Computed values

[HSE] LuScAl2O6 in Pmn21: calculated band gap = 6.82 eV
[HSE] Rb2PuI2Br4 in C2/m: calculated band gap = 1.90 eV
[HSE] ZnCdTe2 in Cm: calculated band gap = 1.83 eV
[r2SCAN+U] Ti2O3 in Immm: calculated band gap = 0.71 eV [experiment: Ti2O3 (R-3c): band gap 0.1 eV]
[r2SCAN+rVV10] MgZn2Se3 in Cc: calculated band gap = 2.31 eV
[HSE] Ga2NSb in Pmc21, P = 4 GPa: calculated band gap = 0.00 eV
[r²SCAN] Y2MnSi in Amm2: calculated band gap = 0.00 eV
[HSE] MnBC5O5Cl2 in Fdd2: calculated band gap = 4.96 eV
[SCAN] fluorite CaF2, applied [001]–[110] shear of +1.12%: calculated band gap = 7.92 eV [experiment: unstrained CaF2 (Fm-3m): band gap 12.6 eV]
[HSE] Ba2Sb2O5 in Pnma: calculated band gap = 3.38 eV
[r2SCAN+rVV10] Pt2Te3 in R-3m: calculated band gap = 0.00 eV
[r²SCAN] PbIrZrLi in F-43m (remark: doubtful: two programs disagree under PBEsol): calculated band gap = 1.64 eV
[HSE] α-VNaO3: calculated band gap = 4.87 eV [experiment: band gap 3.1 eV (powder, 295 K, diffuse reflectance)]
[GLLB-SC] MgTe in P42/mnm, at 1 GPa: calculated band gap = 4.60 eV [experiment: MgTe (phase not stated) at ambient pressure: band gap 3.49 eV]
[PBE0] Al3InSb4 in Pmm2, uniaxial strain ε = -1.6% along [100]: calculated band gap = 2.08 eV
[HSE] Al4PAs3 in R3m: calculated band gap = 2.08 eV
[TASK] CdMgGe2P3As in P1, uniaxially strained by +4.5% along [010], zero transverse strain: calculated band gap = 1.78 eV
[HSE] Cs3BaP2O8 in C2/m: calculated band gap = 0.42 eV
[r²SCAN] La2Se3 in P-3m1: calculated band gap = 2.16 eV [experiment: La2Se3 (I-43d): band gap 2.3 eV]
[HSE] orthorhombic ZnCu2SiS4, (001) in-plane biaxial strain of +1.5%: calculated band gap = 2.57 eV [experiment: unstrained ZnCu2SiS4 (wurtz-stannite, Pmn21): band gap 3.1 eV (indirect, E parallel to c, extrapolated to 0 K)]
[HSEsol] SnNiCuAg(010) surface in Ama2, d_slab = 4.5 Å: calculated band gap = 0.00 eV
[HSE] GdBrF2 in R-3m: calculated band gap = 6.09 eV
[HSE] RuSmBa2O6 in Fm-3m (remark: 4f levels left out): calculated band gap = 2.23 eV
[HSE] Mg5Se2Te3 in R3m: calculated band gap = 2.63 eV
[HSE] C10H18O5 in C2: calculated band gap = 6.71 eV
[r2SCAN0] In2TeS4 in C2/m: calculated band gap = 2.55 eV
[r²SCAN] CaLiSb in I4/mmm: calculated band gap = 0.00 eV
[GW (G0W0@r2SCAN)] LuRbO2 in R-3m: calculated band gap = 5.81 eV
[GW (G0W0@r2SCAN)] ScYO3 in P21/m: calculated band gap = 5.80 eV [experiment: ScYO3 (amorphous): band gap 6.0 eV (film)]
[r²SCAN] K3Pu2VS6 in C2/m: calculated band gap = 0.00 eV
[GW (G0W0@r2SCAN)] TiHfO4 in P1: calculated band gap = 4.89 eV [experiment: TiHfO4 (orthorhombic, Pbcn): optical gap 3.42 eV (nanostructure, nanocrystalline sputtered film, allowed indirect transition, optical transmission)]
[HSE] Pt3Rb2Se4 in Fmmm: calculated band gap = 1.86 eV